TaVIr2 (No. 123), P4/mmm order with 0% unlike pairs; v2-sregTM; density of states within about 0.4 eV of the Fermi level: 0.867 states/eV per atom
InTiVI6 (C2); HSE06; theoretical least direct gap: 1.55 eV; theoretical band gap with spin-orbit coupling: 1.39 eV
SrPdF4 (I4/mcm); r²SCAN + spin-orbit coupling (remark: The undoped crystal's own electrons and holes change the coefficient by 10 μV/K or more up to 10¹⁸ per cm³ at 900 K, and the second set's often at heavier doping and lower temperature too. Those values hang on the gap, and on giving electrons and holes the same relaxation time. r2SCAN usually makes a gap too narrow. HSE06 gives these bands a gap of 3.58 eV; The holes are so heavy that they may hop rather than move in bands, which the calculation assumes); undoped conductivity over relaxation time (a, 900 K): 0.00040 ×10¹⁸ per Ω m s; undoped conductivity over relaxation time (c, 900 K): 0.0011 ×10¹⁸ per Ω m s
CaSb2H2F14 (No. 14); r2SCAN; electron mass (at 10° from c): 0.91 m_e; electron mass (along b): 0.99 m_e; electron mass (at 10° from the normal to the bc plane): 1.0 m_e
Zr2SiAsTe2 (P-4m2), on the lattice of Zr2GeAsTe2; r²SCAN+D3(BJ); lowest optical phonon at the zone centre (negative if imaginary): 94.63 cm⁻¹
LaHfF7 (No. 4); r2SCAN (remark: signs depend on the cell's orientation); Pockels coefficient (r63): -0.04 pm/V; Pockels coefficient (r41): -0.03 pm/V
6H-SiC (P63mc), interstitial Li, in the growth that favours it most; r²SCAN with HSE06 band edges; formation energy with Fermi level at valence band top (charge +1): -0.17 eV; formation energy with Fermi level at valence band top (charge 0): 2.67 eV
AgMn3(CO3)4 (No. 155); r²SCAN+U; density: 3.94 g/cm³
Sr3In2Sn (No. 65); r2SCAN; states at the Fermi level per eV per atom of its element (Sr 4d): 0.18; states at the Fermi level per eV per atom of its element (In 5s): 0.047; states at the Fermi level per eV per atom of its element (In 5p): 0.32; states at the Fermi level per eV per atom of its element (Sn 5s): 0.028; states at the Fermi level per eV per atom of its element (Sn 5p): 0.42
Sc6RhSe2 (No. 189); r2SCAN; wavelength (dip in reflectance): 450 nm; reflectance (dip in reflectance): 35 %
Ac3Si2S8I (No. 15), antisite silicon on the sulfur sublattice, site 8f at 0.22 0.43 0.41; r²SCAN+rVV10 with HSE06 band edges (remark: further charges may be stable); unpaired electrons (charge +4): 0.00; unpaired electrons (charge +2): 0.00; unpaired electrons (charge +1): 1; unpaired electrons (charge 0): 0.00; unpaired electrons (charge -1): 1; unpaired electrons (charge -2): 0.00
KCaAlF6 (No. 74); r2SCAN; energy above hull: 27 meV/atom; cohesive energy: 5.13 eV/atom; density: 2.87 g/cm³
Hf2TiCoV4Ge4 (No. 38); optB86b-vdW; density of states within about 0.4 eV of the Fermi level: 0.768 states/eV per atom
C15H18ClNO2 (No. 2); r²SCAN+rVV10; electron mass (at 2° from a): 2.2 m_e; electron mass (at 3° from b): 15 m_e
Sr6YMn0.75Sc0.25(BO3)6 (No. 2), randomly substituted solid solution; HSE06; theoretical band gap: 3.02 eV
CsCl-type VRu; LDA; formation energy: -0.19 eV/atom
ordered Ta0.4Nb0.6 (No. 139), on the lattice of Ta2Mo3; HSEsol; density of states within about 0.2 eV of the Fermi level: 1.002 states/eV per atom
AlVO4 (No. 186); HSE06; theoretical least direct gap: 4.95 eV; theoretical band gap with spin-orbit coupling: 4.94 eV
ZnAl2O4 spinel (Fd-3m); Boltzmann equation in the hybrid HSE06; share of the lattice thermal conductivity that is tunnelling between modes at 300 K by the Boltzmann equation in HSE06: 3.33 %; ratio of the best direction's lattice thermal conductivity to the worst's at 300 K by the Boltzmann equation in HSE06: 1.00; lattice thermal conductivity in HSE06 at 300 K in the worst direction: 29.5 W/(m K); mean width of the phonons, as a share of their frequency, at 300 K by the Boltzmann equation in HSE06: 0.82 %; mean lattice thermal conductivity at 300 K by the Boltzmann equation in HSE06: 29.45 W/(m K); vs experiment: thermal conductivity = 27.3 W/(m K) (ceramic, 97.0% dense, xenon flash)
beta-MnO2; PBEsol; volume: 9.0 Å³/atom; vs experiment: volume = 9.26 Å³/atom (diffraction)
Tl2GeS3 (No. 2); r2SCAN; r2SCAN gap without the coupling: 1.77 eV; vs experiment: band gap = 2.3 eV
HfTiSi (No. 129), +0.8% uniaxial strain along [110]; PBEsol (remark: without LO-TO splitting); highest zone-center phonon frequency: 366 cm-1
Y3CuTe2 (No. 12); r²SCAN+rVV10; bulk modulus: 63 GPa
LiNiAl2 (No. 225), on the lattice of LiPtAl2; LDA; theoretical band gap: 0.00 eV
P-phase Cu2MoS4, small electron polaron; r²SCAN+rVV10 (remark: no self-trapped carrier was found); trapping energy: 0.00 eV
C20H13I (No. 148); r²SCAN+rVV10; electron density of states mass: 20 m_e; effective density of conduction states at 300 K: 2.3e+21 per cm³; distance to the next conduction band: 0.72 eV; hole mass: 4.9 m_e; hole density of states mass: 12 m_e; effective density of valence states at 300 K: 1e+21 per cm³
NaPO3NH3 (No. 173), antisite nitrogen on the oxygen sublattice; r²SCAN with HSE06 band edges; transition level above valence band (+1/0): 1.39 eV; transition level below conduction band (+1/0): 5.68 eV; transition level above valence band (0/-1): 2.29 eV; transition level below conduction band (0/-1): 4.77 eV
KTl3Se2 (No. 12); r²SCANh; volume: 33.4 Å³/atom
KNaCdTe2 (No. 119); LDA (remark: without LO-TO splitting); highest zone-center phonon frequency: 218 cm-1
V5Si4 (No. 92); r2SCAN; net magnetic moment: 0.21 μB/atom
Y4Rh3Ge (Pmm2); r2SCAN; mean Bader basin volume (Y): 16.0 Å³; mean Bader basin volume (Rh): 27.6 Å³; mean Bader basin volume (Ge): 26.4 Å³
KCl3 (No. 166); PBEsol; highest zone-centre vibration of the computed cell: 274.9 cm⁻¹